Q: What does r2SCAN+rVV10 give for InPSe2S2 (#1)?
A: The V/N is 25.9 Å³ per atom.

Q: What does DFT-PBEsol give for ScAlN2 (P2/m)?
A: The V/N is 9.8 Å³ per atom.

Q: What does DFT-r2SCAN give for Zr3Ta2N4 (P63/mmc)?
A: The V/N is 12.5 Å³ per atom.

Task: estimate the r2SCAN+rVV10 result for Cs2BiGaBr6 (#87).
Answer: V/N 37.1 Å³ per atom

Q: What does DFT-r2SCAN give for BaTa3Zn5 (#183)?
A: The V/N is 18.9 Å³ per atom.

Q: What does r2SCAN+rVV10 give for Rb3Ac2ScS6 (#12)?
A: The V/N is 29.7 Å³ per atom.

Task: estimate the DFT-r2SCAN result for Zr3Cu2Al (#123).
Answer: V/N 17.9 Å³ per atom

Task: estimate the N12 result for LaAuO2 (#166) (+1% biaxial strain in the (0001) plane).
Answer: V/N 19.2 Å³ per atom

Task: estimate the r2SCAN+rVV10 result for Cs2LiTlBi2 (Ibam).
Answer: V/N 38.9 Å³ per atom

Task: estimate the r2SCAN+rVV10 result for NbMo2PtSe8 (#10).
Answer: V/N 21.6 Å³ per atom

Task: estimate the DFT-r2SCAN result for Pd6Bi (#166).
Answer: V/N 16.2 Å³ per atom

Experiment gives C8H9NOS (P-1) at ambient pressure a volume of 10.35 Å³/atom (223 K, diffraction).
Task: estimate the rVV10 result for C8H9NOS (#2) (at 1.5 GPa).
Answer: V/N 8.9 Å³ per atom

Q: What does DFT-PBEsol give for Hf2AlSi2 (Immm)?
A: The V/N is 16.4 Å³ per atom.

Task: estimate the DFT-PBEsol result for Ga2Al3BN6 (#146).
Answer: V/N 9.9 Å³ per atom

Q: What does DFT (LDA) give for Ga6O (R-3m)?
A: The V/N is 19.9 Å³ per atom.

Task: estimate the DFT-r2SCAN result for Zr6O2N (#58).
Answer: V/N 16.0 Å³ per atom

Task: estimate the DFT-r2SCAN result for Ba2BeN2 (#12).
Answer: V/N 19.8 Å³ per atom

Task: estimate the DFT-r2SCAN result for Ni6GeSb (#25).
Answer: V/N 11.8 Å³ per atom

Task: estimate the DFT-r2SCAN result for HfMnCo2Ir2Ga2 (#115).
Answer: V/N 13.8 Å³ per atom

Task: estimate the r2SCAN+rVV10 result for Nb2NiAl3 (#166).
Answer: V/N 14.7 Å³ per atom

Q: What does r2SCAN+rVV10 give for Sr2AgAuBi2 (P3m1)?
A: The V/N is 29.3 Å³ per atom.

Q: What does DFT-r2SCAN give for LaLu3N2Se2F2 (#8) (+1% biaxial strain in the (010) plane)?
A: The V/N is 19.2 Å³ per atom.

Task: estimate the DFT-PBEsol result for Mg6Rh2Pt (#164) (-2% biaxial strain in the (0001) plane).
Answer: V/N 16.1 Å³ per atom

Experimentally, SbNbO4 (Pna21) has a volume of 13.47 Å³/atom (diffraction).
Q: What does SevenNet-l3i5 (machine-learned potential) give for SbNbO4 (#36)?
A: The V/N is 14.7 Å³ per atom.